Computed values

Cu2InAlS4 (space group I-4) | DFT-HSE06 | computed electronic band gap: 2.08 eV
BaZrN2 (space group P4/nmm), +1.5% uniaxial strain along [001] | r2SCAN+rVV10 | computed electronic band gap: 1.46 eV; vs experimental value: unstrained BaZrN2 (P4/nmm): band gap = 1.97 eV (polycrystal, optical absorption edge)
Y2GeRuO8 (space group C2) | DFT-HSE06 | computed electronic band gap: 1.94 eV
ScIn3O6 (space group Ia-3) | DFT-HSE06 | computed electronic band gap: 3.53 eV
hafnium oxide (space group P-31m) | DFT-r2SCAN | computed electronic band gap: 4.18 eV; vs experimental value: HfO2 (phase not stated): band gap = 5.65 eV (indirect)
La5Co2Cu2 (space group Ima2) | DFT-r2SCAN | computed electronic band gap: 0.00 eV
In3N2 (space group R-3m) | rVV10 | computed electronic band gap: 0.00 eV
Rb2SeCl4 (space group I4/mmm) | DFT-HSE06 | computed electronic band gap: 3.37 eV
gallium fluoride (space group Im-3) | DFT-HSE06 | computed electronic band gap: 7.64 eV; vs experimental value: GaF3 (R-3c): band gap = 9.8 eV
Mo2Si (space group P-3m1) | HSE03 | computed electronic band gap: 0.00 eV
LaTh5N6 (space group C2/m) | DFT-r2SCAN | computed electronic band gap: 0.00 eV
Y4GeO8 (space group Pnma) | DFT-r2SCAN | computed electronic band gap: 4.00 eV